DFT results

r2SCAN+rVV10 gives ruthenium tetraoxide (space group C2/c, no. 15) a mean atomic volume of 14 Å³/atom.

rVV10 gives rhombohedral chromic iodide a mean atomic volume of 34 Å³/atom.

DFT-r2SCAN gives CuInHfSeS2 (space group Cmcm, no. 63) a mean atomic volume of 22 Å³/atom.

r2SCANh gives NaAsS2 (space group P2_1/c, no. 14) a mean atomic volume of 24 Å³/atom. Experimentally, it has a volume of 23.13 Å³/atom (diffraction).